Li2Ge2Te3 (R-3m) was studied in HSE06+D3, where its volume equals 23 Å^3/atom.
Ni₂CsSe₂ (C2/m) (NSP calculation) was studied in r2SCAN+rVV10, where its volume equals 22 Å^3/atom.
Within PBEsol, InCs₂Br₄Cl (I4mm) is found to have a volume of 39 Å^3/atom.
SrAg2SnSe2S2 (C2) was studied in r2SCAN+rVV10, where its volume equals 25 Å^3/atom.
Within rSCAN, CdS (P3₁21) is found to have a volume of 22 Å^3/atom. Measurements on CdS (F-43m) find a volume of 24.81 Å³/atom (diffraction).
Ga7P2As2Sb3 (R3m) was studied in PBE0, where its volume equals 25 Å^3/atom.
Mn₃V₃Si₂ (R32) was studied in r2SCAN, where its volume equals 12 Å^3/atom.
NbTaTi₂ (P2₁/m) (2:2 superlattice) was studied in PBEsol, where its volume equals 17 Å^3/atom.
InSrTlF₆ (Imma) was studied in r2SCAN, where its volume equals 18 Å^3/atom.
AgPdYMg (F4̄3m) was studied in SG4, where its volume equals 20 Å^3/atom.
Within PET-OMat-S (machine-learned potential), NiRuMo₂Si₂ (F4̄3m) is found to have a volume of 15 Å^3/atom.
Y3Sc2Mg2 (Cmmm) was studied in r2SCAN, where its volume equals 28 Å^3/atom.
Within r2SCAN, Ir₂Zr₂La (I4/mmm) is found to have a volume of 23 Å^3/atom.
Within PBEsol, SnAu₂SrBa (C2) (Imm2 atomic arrangement with 100% mixed pairs) is found to have a volume of 28 Å^3/atom.
Within r2SCAN, Li2Pt3As (R-3m) is found to have a volume of 16 Å^3/atom.
Within SevenNet-l3i5 (machine-learned potential), HfGeO4 (P-4m2) is found to have a volume of 11 Å^3/atom. Measurements on HfGeO4 (I41/a) find a volume of 10.34 Å³/atom (diffraction).